First-principles data

Task: estimate the HSE06 result for TlScS2 [R-3m].
Answer: calculated energy gap 1.28 eV
As measured, TlScS2 (P63/mmc) has a band gap of 1.51 eV (optical).

Task: estimate the HSE06 result for a (110) slab of tetragonal AlPdZr2 [P4/mmm, No. 123] (slab thickness = 6.4 Å).
Answer: calculated energy gap 0.00 eV

Task: estimate the HSE06 result for rhombohedral SnTaP3O12 [R3c, No. 161].
Answer: calculated energy gap 5.56 eV

Task: estimate the HSE06 result for monoclinic Co3Ta2MgSb3 [Cc, No. 9].
Answer: calculated energy gap 1.48 eV

Task: estimate the HISS result for a (010) slab of orthorhombic CoMgAs [Pnma, No. 62] (slab thickness = 3.9 Å) (remark: doubtful).
Answer: calculated energy gap 0.57 eV

Task: estimate the HSE06 result for rhombohedral PtCdLa2O6 [R-3, No. 148] (uniaxially strained by +2.4% along [1-100], zero transverse strain).
Answer: calculated energy gap 3.34 eV

Task: estimate the r2SCAN result for monoclinic Au8MnMg2 [C2/m, No. 12].
Answer: calculated energy gap 0.00 eV

Q: What does HSE06 give for monoclinic AuRb2Cs2Br2Cl [P2/m, No. 10]?
A: The calculated energy gap is 3.92 eV.

Task: estimate the r2SCAN result for Zr2TiO6 [P21/c].
Answer: calculated energy gap 3.65 eV

Q: What does DSH give for triclinic C10H20N6NiO8S2 [P-1, No. 2]?
A: The calculated energy gap is 7.09 eV.

Q: What does HSE06 give for monoclinic In2HgTe2 [P2_1/m, No. 11]?
A: The calculated energy gap is 0.00 eV.

Task: estimate the r2SCAN result for ScSbO4 [Cmmm] (on the lattice of ScBiO4).
Answer: calculated energy gap 1.57 eV

Q: What does HSE06 give for orthorhombic LaBO3?
A: The calculated energy gap is 6.68 eV.

Q: What does HSE06 give for trigonal U2CeRb3O9 [P3m1, No. 156]?
A: The calculated energy gap is 2.86 eV.

Task: estimate the r2SCAN+U result for orthorhombic VY3O6 [Cmc2_1, No. 36].
Answer: calculated energy gap 1.77 eV

Task: estimate the HSE06 result for orthorhombic CrGeOS [Imm2, No. 44].
Answer: calculated energy gap 0.00 eV

Q: What does PBE0-1/3 give for AgRhGeS4 [Imma] (on the lattice of AgRhSnS4)?
A: The calculated energy gap is 2.59 eV.

Q: What does HISS give for tetragonal ZrTi4HfN6 [P4/mmm, No. 123]?
A: The calculated energy gap is 0.00 eV.

Task: estimate the WC result for orthorhombic AuIrWV [Pmmm, No. 47].
Answer: calculated energy gap 0.00 eV

Q: What does r2SCAN0 give for almandine garnet Al2Fe3Si3O12?
A: The calculated energy gap is 5.25 eV.

Task: estimate the r2SCAN result for monoclinic CsAsO3 [P2_1/c, No. 14].
Answer: calculated energy gap 4.38 eV

Task: estimate the HSE06 result for trigonal LaCaTlBr6 [P-31c, No. 163].
Answer: calculated energy gap 4.54 eV

Task: estimate the HSE06 result for monoclinic V5CrBeB7As2O32 [P2, No. 3].
Answer: calculated energy gap 3.44 eV

Q: What does optB88-vdW give for a (001) film of MgAs2 (about 8 Å thick, with Sb for the outermost As)?
A: The calculated energy gap is 0.96 eV.

Task: estimate the GW (G0W0 from r2SCAN) result for orthorhombic BeSiN2.
Answer: calculated energy gap 7.41 eV

Q: What does HSE06 give for ferroelectric NaNO2?
A: The calculated energy gap is 4.52 eV.
In experiments on NaNO2 (Imm2), the optical gap is 3.22 eV (77 K, optical absorption onset).

Task: estimate the DD-r2SCANH with spin-orbit coupling result for rhombohedral Sc2GeTe4 [R-3m, No. 166].
Answer: calculated energy gap 1.19 eV

Q: What does B3PW91 give for rhombohedral CdNaF3 [R3c, No. 161]?
A: The calculated energy gap is 5.74 eV.

Q: What does HSE06 give for a (110) slab of cubic PdPtSc2 [Fm-3m, No. 225] (slab thickness = 6.9 Å)?
A: The calculated energy gap is 0.00 eV.

Task: estimate the HSE06 result for monoclinic SnMgI4 [C2/m, No. 12].
Answer: calculated energy gap 2.64 eV

Task: estimate the evGW0@r2SCAN result for SnSi2 [C2/m].
Answer: calculated energy gap 0.73 eV

Task: estimate the r2SCAN result for rhombohedral LaK2RbBr6 [R3, No. 146] (biaxial ε_∥ = +1%, (0001) plane).
Answer: calculated energy gap 4.55 eV